First-principles data

Compound & Space group & System & Method & Result & observed \\
\hline
ScAl$_2$N$_3$ & P3m1, trigonal & under uniaxial strain of +1% in the [0001] direction & GGA-PBEsol & C33 368.3 GPa; C44 25.16 GPa; elastic strain energy 1.150 meV atom⁻¹; σ (uniaxial, tension positive) 3.311 GPa; ν$_{VRH}$ 0.346; longitudinal wave velocity of the polycrystalline aggregate 8.691 km/s & - \\
CuAu-ordered InGaP2 & P-4m2 & -1.5% biaxial strain in the (001) plane & GGA-PBEsol & C33 125.6 GPa; C44 52.27 GPa; elastic strain energy 3.998 meV atom⁻¹; mean biaxial stress (tension positive) -1.793 GPa; ν$_{VRH}$ 0.285; longitudinal wave velocity of the polycrystalline aggregate 5.412 km/s & - \\
ordered Sc$_{0.5}$Ga$_{0.5}$N & P$\bar{4}$m2, tetragonal & - & GGA-PBEsol & C33 214.9 GPa; C44 59.94 GPa; ν$_{VRH}$ 0.356; longitudinal wave velocity of the polycrystalline aggregate 7.045 km/s; S-wave velocity of the polycrystalline material 3.330 km/s; elastic Debye temperature θ$_D$ 477.1 K & - \\
chalcopyrite silver gallium telluride & - & - & GGA-PBEsol & C33 62.23 GPa; C44 24.33 GPa; ν$_{VRH}$ 0.336; longitudinal wave velocity of the polycrystalline aggregate 3.490 km/s; S-wave velocity of the polycrystalline material 1.735 km/s; elastic Debye temperature θ$_D$ 186.9 K & longitudinal speed of sound = 2.99 km/s, Debye temperature = 212 K (chalcopyrite) \\
Ta$_3$Ru$_2$W & P4/mmm, tetragonal & - & r²SCAN & C33 433.5 GPa; C44 97.78 GPa; unscreened plasma energy averaged over polarisation directions 3.878 eV; in-plane Drude plasma frequency 4.296 eV; intraband plasma frequency ω$_p$ (E ∥ c) 2.865 eV; direction-averaged resistivity scaling figure of merit (ρ$_{0λ}$) 14.03 10⁻¹⁶ Ω m² & - \\
delafossite CuAlO2 & R-3m & - & GGA-PBE & C33 528.4 GPa; C44 38.45 GPa; ν$_{VRH}$ 0.297; longitudinal wave velocity of the polycrystalline aggregate 7.438 km/s; S-wave velocity of the polycrystalline material 3.996 km/s; elastic Debye temperature θ$_D$ 611.4 K & - \\
aluminum & I4/mmm, tetragonal & - & GGA-PBEsol & C33 111.9 GPa; C44 38.68 GPa; highest Gamma-point phonon wavenumber of the calculated cell 320.2 1/cm; ν$_{VRH}$ 0.328; longitudinal wave velocity of the polycrystalline aggregate 6.720 km/s; S-wave velocity of the polycrystalline material 3.401 km/s & Al (Fm-3m): transverse speed of sound = 3.1 km/s (torsion wave in bar); Al (phase not stated): Poisson's ratio = 0.35 (298 K, approximate, includes dilute alloys), longitudinal speed of sound = 6.42 km/s (298 K, orientation average) \\
Rb$_3$VO$_8$ & I$\bar{4}$2m, tetragonal & - & GGA-PBEsol & C33 48.36 GPa; C44 11.64 GPa; ν$_{VRH}$ 0.303; longitudinal wave velocity of the polycrystalline aggregate 3.759 km/s; S-wave velocity of the polycrystalline material 1.996 km/s; elastic Debye temperature θ$_D$ 265.2 K & - \\
beryllium hydride & P4$_2$/mnm, tetragonal & - & GGA-PBEsol & C33 255.8 GPa; C44 68.63 GPa; ν$_{VRH}$ 0.188; longitudinal wave velocity of the polycrystalline aggregate 12.70 km/s; S-wave velocity of the polycrystalline material 7.869 km/s; elastic Debye temperature θ$_D$ 1458 K & - \\
ordered Cd$_{0.5}$Zn$_{0.5}$Se & P$\bar{4}$m2, tetragonal & under uniaxial strain of -2% in the [001] direction & GGA-PBEsol & C33 74.29 GPa; C44 28.61 GPa; elastic strain energy 1.159 meV atom⁻¹; ν$_{VRH}$ 0.346; longitudinal wave velocity of the polycrystalline aggregate 3.946 km/s; S-wave velocity of the polycrystalline material 1.914 km/s & - \\
ZrNbB4 & P6/mmm & - & r²SCAN & C33 455.7 GPa; C44 251.2 GPa; ν$_{VRH}$ 0.166; longitudinal wave velocity of the polycrystalline aggregate 9.434 km/s; S-wave velocity of the polycrystalline material 5.971 km/s; elastic Debye temperature θ$_D$ 916.2 K & - \\
hexagonal zinc telluride & P6$_3$mc, hexagonal & - & GGA-PBEsol & C33 99.77 GPa; C44 19.50 GPa; ν$_{VRH}$ 0.297; longitudinal wave velocity of the polycrystalline aggregate 3.783 km/s; S-wave velocity of the polycrystalline material 2.034 km/s; elastic Debye temperature θ$_D$ 222.8 K & ZnTe (F-43m): Poisson's ratio = 0.3 (isotropic average of measured elastic constants), longitudinal speed of sound = 3.8 km/s (298 K); ZnTe (sphalerite, F-43m): Debye temperature = 226 K (0 K) \\
WTaGe$_2$Si$_2$ & P4/mmm, tetragonal & - & r²SCAN & C33 433.8 GPa; C44 191.1 GPa; unscreened plasma energy averaged over polarisation directions 3.939 eV; in-plane Drude plasma frequency 4.484 eV; direction-averaged resistivity scaling figure of merit (ρ$_{0λ}$) 22.90 10⁻¹⁶ Ω m²; ρ$_{0λ}$ within the basal plane 17.86 10⁻¹⁶ Ω m² & - \\
chalcopyrite copper aluminum ditelluride & - & - & GGA-PBEsol & C33 79.35 GPa; C44 34.01 GPa; ν$_{VRH}$ 0.308; longitudinal wave velocity of the polycrystalline aggregate 4.141 km/s; S-wave velocity of the polycrystalline material 2.179 km/s; elastic Debye temperature θ$_D$ 242.1 K & Debye temperature = 303 K (chalcopyrite) \\
Ni$_2$TlS$_2$ & I4/mmm, tetragonal & - & GGA-PBEsol & C33 65.09 GPa; C44 16.30 GPa; ν$_{VRH}$ 0.342; longitudinal wave velocity of the polycrystalline aggregate 3.377 km/s; S-wave velocity of the polycrystalline material 1.655 km/s; elastic Debye temperature θ$_D$ 213.8 K & Debye temperature = 197 K (ThCr2Si2-type tetragonal, single crystal, calorimetric, specific heat at 1 T) \\
germanium carbide & R$\bar{3}$m, rhombohedral & - & GGA-PBEsol & C33 419.4 GPa; C44 97.75 GPa; ν$_{VRH}$ 0.180; longitudinal wave velocity of the polycrystalline aggregate 7.711 km/s; S-wave velocity of the polycrystalline material 4.818 km/s; elastic Debye temperature θ$_D$ 685.4 K & - \\